DFT results

When a neutral Al vacancy in Sc4AgCu2Al in R-3m (32-atom cell) is calculated with r²SCAN, the density of states within about 0.4 eV of the Fermi level is 0.782 states/eV per atom.

We ran GGA-PBEsol on Na2MnSnO4 in P2/m (spins ferromagnetic) and found that its density of states within about 0.4 eV of the Fermi level is 0.153 states/eV per atom, its spin polarisation near the Fermi level is 82.17 % and its largest spin moment on one atom is 4.371 μB.

We ran vdW-DF-C09 on La4CuO7 in No. 12 and found that its density of states within about 0.4 eV of the Fermi level is 0.062 states/eV per atom.

We ran HSE on a neutral N interstitial in Y2Pt3AlSi4 in P-4m2 (30-atom cell) and found that its density of states within about 0.4 eV of the Fermi level is 0.257 states/eV per atom.

When MgLaRh4 in No. 216 is calculated with SCAN+rVV10, the density of states within about 0.4 eV of the Fermi level is 0.908 states/eV per atom.

When bismuth incorporated on the tellurium sublattice (Bi(Te)) (site 2 of 3) in Hf2NbS3Te3 in No. 156 (1-in-12 replacement) is calculated with r²SCAN+rVV10, the density of states within about 0.4 eV of the Fermi level is 0.427 states/eV per atom.

We ran r²SCAN on silver incorporated on the palladium sublattice (Ag(Pd)) in Y3Pd2Al7 in No. 166 (1-in-8 replacement) and found that its density of states within about 0.4 eV of the Fermi level is 0.444 states/eV per atom.

When a neutral bismuth self-interstitial (Bi(i)) in AgCuBiO4 in No. 74 (28-atom supercell) is calculated with r²SCAN, the density of states within about 0.4 eV of the Fermi level is 0.258 states/eV per atom, the spin polarisation near the Fermi level is 18.45 %, the net spin moment of the cell is 1.012 μB and the largest spin moment on one atom is 0.538 μB.

When Y5ScNi2Zn4 in No. 12 (biaxial ε_∥ = +3%, (001) plane) is calculated with HSE12s, the density of states within about 0.4 eV of the Fermi level is 0.559 states/eV per atom, the energy relative to the unstrained cell is 14.21 meV/atom and the mean in-plane stress, positive in tension is 3.467 GPa.

When a neutral tellurium self-interstitial (Te(i)) in Y6ZnTe3S2 in No. 12 (36-atom supercell) is calculated with r²SCAN+rVV10+SOC (remark: doubtful: a label or description may not fit the structure that was computed), the density of states within about 0.4 eV of the Fermi level is 0.427 states/eV per atom.

When CuCr2Se4 in Fd-3m (-1.5% uniaxial strain along [111]) is calculated with GGA-PBEsol, the density of states within about 0.4 eV of the Fermi level is 0.347 states/eV per atom, the spin polarisation near the Fermi level is 66.79 %, the largest spin moment on one atom is 2.755 μB, the energy relative to the unstrained cell is 1.204 meV/atom and the uniaxial stress, positive in tension is -1.299 GPa. In the lab, unstrained CuCr2Se4 (Fd-3m) shows an ordered moment of 2.64 μB (single crystal, for Cr, polarized neutron diffraction).

We ran HSE on La2Ni4AsPN2 in Amm2 and found that its density of states within about 0.4 eV of the Fermi level is 0.393 states/eV per atom and its energy of mixing from LaNi2AsN and LaNi2PN in the Cmcm structure is -0.590 meV/atom.

When Ti2CrIr in No. 123 is calculated with GGA-PBEsol, the density of states within about 0.4 eV of the Fermi level is 0.824 states/eV per atom.

We ran GGA-PBEsol on Ca3W2P6 in No. 139 and found that its density of states within about 0.4 eV of the Fermi level is 0.511 states/eV per atom.

When manganese incorporated on the magnesium sublattice (Mn(Mg)) (next to 5 Au, 3 In and 6 Mg) in Mg4Au3In in No. 166 (25% Mn-doped) is calculated with GGA-PBEsol, the density of states within about 0.4 eV of the Fermi level is 0.377 states/eV per atom, the spin polarisation near the Fermi level is -18.27 %, the net spin moment of the cell is 3.647 μB and the largest spin moment on one atom is 3.704 μB.

We ran GGA-PBEsol on InSnSb in No. 156 and found that its density of states within about 0.4 eV of the Fermi level is 0.383 states/eV per atom.

We ran HSE on a neutral Ba vacancy in BaCa2LaCu in P4/mmm (30-atom cell) and found that its density of states within about 0.4 eV of the Fermi level is 0.877 states/eV per atom.

We ran MS-PBEl on Cs4O5At in No. 79 (remark: doubtful: the average over energy may be far from the value at the Fermi level itself, and can even change the other way) and found that its density of states within about 0.4 eV of the Fermi level is 0.274 states/eV per atom.

We ran HISS on TaVCu6Zn4 in No. 139 ([110]–[001] shear strain: +2.4%) (remark: doubtful: it relaxed to a cell whose proportions differ from the given one's by over 8%) and found that its density of states within about 0.4 eV of the Fermi level is 0.314 states/eV per atom, its energy relative to the unstrained cell is 2.506 meV/atom and its shear stress is 2.569 GPa.

When Pt5NiGe3 in No. 8 is calculated with GGA-PBEsol, the density of states within about 0.4 eV of the Fermi level is 0.271 states/eV per atom.

We ran GGA-PBEsol on a neutral La vacancy (site 2 of 4) in La9AlSn2 in P4/mmm (24-atom cell) and found that its density of states within about 0.4 eV of the Fermi level is 1.196 states/eV per atom.

When Ta8Rh2GaSn in No. 89 is calculated with HSEsol+SOC, the density of states within about 0.4 eV of the Fermi level is 0.679 states/eV per atom.

When CoCuPt8 in No. 65 is calculated with HSE, the density of states within about 0.4 eV of the Fermi level is 0.561 states/eV per atom, the spin polarisation near the Fermi level is -34.98 % and the largest spin moment on one atom is 2.486 μB.

We ran BEEF-vdW on RuSiTe4 in No. 29 (superlattice period 2 + 2) and found that its density of states within about 0.4 eV of the Fermi level is 0.391 states/eV per atom.

When FeSi2 in P4/mmm is calculated with AM05, the density of states within about 0.4 eV of the Fermi level is 0.401 states/eV per atom.

When CaV4O10 in No. 6 is calculated with BEEF-vdW, the density of states within about 0.4 eV of the Fermi level is 0.220 states/eV per atom, the spin polarisation near the Fermi level is 31.29 % and the largest spin moment on one atom is 0.689 μB.

We ran BEEF-vdW on CuSbSe in No. 198 and found that its density of states within about 0.4 eV of the Fermi level is 0.467 states/eV per atom.

We ran MGGAC on HfNbV2C4 in No. 160 and found that its density of states within about 0.4 eV of the Fermi level is 0.386 states/eV per atom.

We ran GGA-PBEsol on WTi2VO8 in P2/m and found that its density of states within about 0.4 eV of the Fermi level is 0.465 states/eV per atom, its spin polarisation near the Fermi level is 43.84 % and its largest spin moment on one atom is 1.479 μB.

We ran r²SCAN on MoMnAs in No. 215 (-0.75% uniaxial strain parallel to [110]) and found that its density of states within about 0.4 eV of the Fermi level is 0.396 states/eV per atom, its energy relative to the unstrained cell is 0.525 meV/atom and its uniaxial stress, positive in tension is -1.477 GPa.

We ran SOGGA on TaMo2 in No. 164 and found that its density of states within about 0.4 eV of the Fermi level is 0.554 states/eV per atom.

When C12H16NiO2Te8 in P-1 is calculated with HSE06+D3(BJ), the density of states within about 0.4 eV of the Fermi level is 0.104 states/eV per atom.